Simulation summary

FLaMgO₄Si [C2/c] by a calculation of Ce³⁺'s light (r²SCAN+U ΔSCF and a learned potential's force constants) → width of each of Ce³⁺'s two emission bands at 300 K 225 meV